Calculated properties

Crystal, Space group, Case, Functional, Result, measured
Tl2PbBr2I2, C2/m, -, LDA, conduction-band effective mass 0.45 m_0, -
chalcopyrite InGaP2, -, H in an interstitial position, r2SCAN with HSE06 band edges, (+1/−1) CTL above the VBM 1.29 eV; (+1/−1) CTL below the CBM 0.67 eV, -
Y6GeSb2Se3, C2/m, -, r2SCAN+rVV10, ΔH_f -1.71 eV per atom, -
C11H11N3O, P-1, -, r2SCAN+rVV10, "occupation n_2p per C atom 2.8; carbon 2p band centre (filled states only, valence band top at zero) -4.38 eV; occupation n_1s per H atom 0.6; hydrogen 1s band centre (filled states only, valence band top at zero) -5.71 eV; occupation n_2p per O atom 4.7; oxygen 2p band centre (filled states only, valence band top at zero) -2.32 eV", -
Na3Pr(BO3)2, P21/c, -, r2SCAN, mean Na Bader volume 8.7 Å^3; mean Pr Bader volume 16.6 Å^3; mean B Bader volume 1.8 Å^3; mean O Bader volume 17.1 Å^3, -
rutile GeO2, P42/mnm, -, r2SCAN, average volume per atom 9.3 Å^3/atom, volume 9.21 Å³/atom (diffraction)
Ba2CaWO6, C2/m, -, HSE06, average volume per atom 14.8 Å^3/atom, Ba2CaWO6 (I4/m): volume 14.76 Å³/atom (diffraction)
Y8As3S4, C2/m, -, r2SCAN, absorption cross section per unit volume of a small sphere in water from 400 to 700 nm 25 μm²/μm³; absorption cross section per unit volume of a small sphere in water from 700 to 1350 nm 12 μm²/μm³, -
Ca6AuGa5, Cmmm, -, r2SCAN, absorption cross section per unit volume of a small sphere in water from 400 to 700 nm 29 μm²/μm³; absorption cross section per unit volume of a small sphere in water from 700 to 1350 nm 5.0 μm²/μm³, -
Mn2FeZnC, P4/mmm, -, PBEsol, Debye temperature from elastic constants 476.9 K, -
Lu3AlN, Pm-3m, -, r2SCAN, bulk elastic modulus 106 GPa, -
SrGe7P12, R-3, -, r2SCAN, "occupation n_4s per Ge atom 1.3; germanium 4s band centre (filled states only, valence band top at zero) -9.42 eV; occupation n_4p per Ge atom 2.5; germanium 4p band centre (filled states only, valence band top at zero) -4.82 eV; occupation n_3p per P atom 3.5; phosphorus 3p band centre (filled states only, valence band top at zero) -3.52 eV", -